{"formula": "MoZrN2", "sg": "P4/nmm", "xc": "SevenNet-0 (machine-learned potential)", "atomic volume [Å3/atom]": 11.2}
{"formula": "trigonal Ga₃Pt₂", "sg": "No. 164", "xc": "WC", "atomic volume [Å3/atom]": 16.4, "measured": "volume = 15.95 Å³/atom (diffraction)"}
{"formula": "orthorhombic CaB₂O₄", "sg": "No. 60", "xc": "r2SCAN", "atomic volume [Å3/atom]": 11.0, "measured": "volume = 10.98 Å³/atom (diffraction)"}
{"formula": "AlN", "sg": "F-43m", "xc": "PET-MAD-S 1.6 (machine-learned potential)", "atomic volume [Å3/atom]": 10.4, "measured": "AlN (P63mc): volume = 10.43 Å³/atom (diffraction)"}
{"formula": "CaF2-type Ga₂Pt", "case": "biaxial ε_∥ = +1%, (110) plane", "xc": "PBE", "atomic volume [Å3/atom]": 18.4, "measured": "unstrained Ga2Pt (Fm-3m): volume = 17.21 Å³/atom (diffraction)"}
{"formula": "orthorhombic Be₄KAs₂Se₂", "sg": "No. 38", "xc": "rev-vdW-DF2", "atomic volume [Å3/atom]": 21.1}
{"formula": "tetragonal Ru₂GeTi", "sg": "No. 123", "xc": "r2SCAN", "atomic volume [Å3/atom]": 14.0}
{"formula": "tetragonal AgK₂F₆", "sg": "No. 139", "xc": "r2SCAN", "atomic volume [Å3/atom]": 15.7}